Calculated properties

Li4CuFe3O8 (space group R-3m) / r2SCAN+U / density: 4.47 g/cm³
Mg2Ni3Si (space group R-3m) / r2SCAN, from the Fermi surface / mean plasma frequency: 3.75 eV
Bi2MgI2 (space group R-3m), temperature: 300, bands: hse06, carriers: holes, doping: 19 / derived from our DFT code (HSE06) and from r2SCAN's bands fitted to HSE06's (with spin-orbit coupling) / calculated band gap with spin-orbit coupling: 0.45 eV
Mg in Al12Ga24N36 / VASP (PBE+U) / level above the valence edge: 0.3891 eV / log10 of the hole capture coefficient: -4.73 cm³/s / luminescence energy: 3.03 eV / radiative electron capture coefficient: 0.601 10⁻¹³ cm³/s
hexagonal dilithium peroxide (space group No. 194) / PBE0@PBE / calculated smallest direct gap: 5.219 eV [experiment: optical gap = 3.0 eV (powder, 295 K, UV/Vis diffuse reflectance)]
orthorhombic MnNi₂Ge₂ (space group No. 63) / DFT-LDA (remark: doubtful) / volume: 12.7 Å³ per atom
orthorhombic SiHfO₄ (space group No. 65) / GGA-PBEsol / static dielectric constant: 21.8 [experiment: SiHfO4 (I41/amd): static permittivity = 9.71 (powder, LCR meter at 1 MHz)]
2H-carborundum (space group No. 186), pressure: 6 GPa / rSCAN / calculated band gap: 2.67 eV [experiment: SiC (2H, P63mc) at ambient pressure: band gap = 3.3 eV (298 K, indirect, approximate)]